[PBEsol] purple plague (AuAl2) in Fm-3m, -0.8% biaxial strain in the (110) plane: N(E) within ~0.2 eV of E_F = 0.301 states/eV per atom, mean Fermi velocity ⟨v_F⟩ = 10.78 10⁵ m/s, ħω_p (directional average) = 7.648 eV, ρ × λ (directional average) = 10.06 10⁻¹⁶ Ω m², strain energy = 1.056 meV/atom, average in-plane stress (σ_xx + σ_yy)/2 (tensile > 0) = -1.294 GPa
[PBEsol] gallium phosphide (GaP), at p = 1 GPa: C44 = 67.56 GPa, Poisson's ratio (Hill) = 0.251, isotropic aggregate V_P = 6.167 km s⁻¹, transverse sound velocity v_t of the polycrystalline aggregate = 3.555 km s⁻¹, elastic Debye temperature θ_D = 433.8 K [observed: GaP (F-43m) at ambient pressure: C44 = 70.47 GPa (single crystal, 300 K), Poisson's ratio = 0.31 (single crystal), longitudinal speed of sound = 6.32 km/s (298 K), transverse speed of sound = 3.75 km/s; GaP (zincblende, F-43m) at ambient pressure: Debye temperature = 445 K]
[PBEsol] Mg₃Be in No. 194: average volume per atom = 18.3 Å3/atom
[r2SCAN] MoCrP₂ in No. 187: ω_max(Γ) without LO-TO splitting = 379 cm-1, lowest optic-mode frequency ω_opt,min = 212 cm-1, rms vibrational wavenumber = 271 cm-1
[r2SCAN] NaBaGaH₆ in No. 216: bulk modulus = 33 GPa
[PBEsol] anti-NiAs-type rhodium monoboride, carbon substituting for boron (C_B), 1 out of 16: N(E) within ~0.4 eV of E_F = 0.155 states/eV per atom
[PBE] OH3F in R3m: calculated E_g = 6.68 eV
[r2SCAN+rVV10] vacancy-ordered double perovskite cesium hafnium bromide: mass density = 4.92 g/cm³, decomposition energy ΔE_d (compound minus competing phases) = -103 meV/atom, cohesive energy = 3.83 eV atom⁻¹
[r2SCAN] Re₇Os₂B₃ in No. 187: bulk modulus = 386 GPa
[PBE0] Rb₂LiAlF₆ in No. 225: average volume per atom = 13.5 Å3/atom
[HSE06] CdNi3O4 in Pm-3n: calculated lowest direct bandgap = 1.79 eV
[r2SCAN] CoPd₃Al₆ in No. 156: mass density = 5.88 g/cm³, decomposition energy ΔE_d (compound minus competing phases) = 38 meV/atom, cohesive energy = 4.54 eV atom⁻¹, DOS(E_F) = 0.31 per eV per atom
[PBEsol] sphalerite (zinc sulfide) (remark: without LO-TO splitting): highest phonon wavenumber at q = 0 (without LO–TO splitting) = 281 cm-1 [observed: highest zone-centre phonon = 278 cm⁻¹ (at 16 K, by Raman scattering)]
[PBEsol] NaCl-type barium sulfide, (001) in-plane biaxial strain of -1%: harmonic mean of the directional hole effective masses = 0.540 m₀, G_Hill = 26.72 GPa, VRH-averaged elastic modulus E = 68.08 GPa, strain energy = 2.580 meV/atom, average in-plane stress (σ_xx + σ_yy)/2 (tensile > 0) = -1.247 GPa
[PBE] fluorite-type cobalt disilicide: lowest q = 0 optical phonon frequency ν_opt (minus sign if imaginary) = 324.8 cm-1
[r2SCAN] Li₈Pt₄GaSb₃ in No. 215: width of the energy window where the principal components of Re ε differ in sign = 0.00 eV, CIELAB chroma C*_ab = 51, CIELAB L* = 80, a* (+ red, − green) = 10, color coordinate b* = 50, plasma energy (minimum over polarisation directions) = 5.01 eV
[r2SCAN, against HSE06's band edges] ScInS₃ in No. 141, phosphorus substituting for sulfur (P_S): donor CTL below the CB minimum = 1.31 eV, defect acceptor level above the valence band edge = 1.11 eV, depth of the defect's deepest level from the nearer band edge = 1.11 eV
[r2SCAN+U] YCoI4F in P-42c (remark: the magnetic order is undecided): maximum magnetic moment on an individual atom = 2.62 Bohr magnetons, μ_0M_s = 0.00 T, ferromagnetic stabilization energy relative to the lowest competing magnetic order = 0.0 meV per magnetic atom
[GLLB-SC] In2SeS in P3m1, sheet, 1 layer: average electron effective mass = 0.25 m₀
[PBE] BaMg2Si2 in I4/mmm: magnetic moment = 0.00 μB/atom
[PBEsol] RbO₃Cl in No. 160 (remark: without LO-TO splitting): highest phonon wavenumber at q = 0 (without LO–TO splitting) = 898 cm-1
[r2SCAN+rVV10] RbK₂TbV₂O₈ in No. 164: mass density = 3.99 g/cm³, decomposition energy ΔE_d (compound minus competing phases) = 3 meV/atom
[r2SCAN+U] CsNaCoO₃ in No. 63: mass density = 4.85 g/cm³
[r2SCAN] EuZn2P2 in P-3m1: elongation of the equilibrium morphology = 1, Wulff shape flatness = 1.01, area fraction of the dominant facet family in the Wulff shape = 84 %, mean specific surface energy of the Wulff polyhedron = 0.57 J m⁻², ΔE_f (5 nm particle) = -0.765 eV atom⁻¹, sphericity of the equilibrium crystal shape = 0.84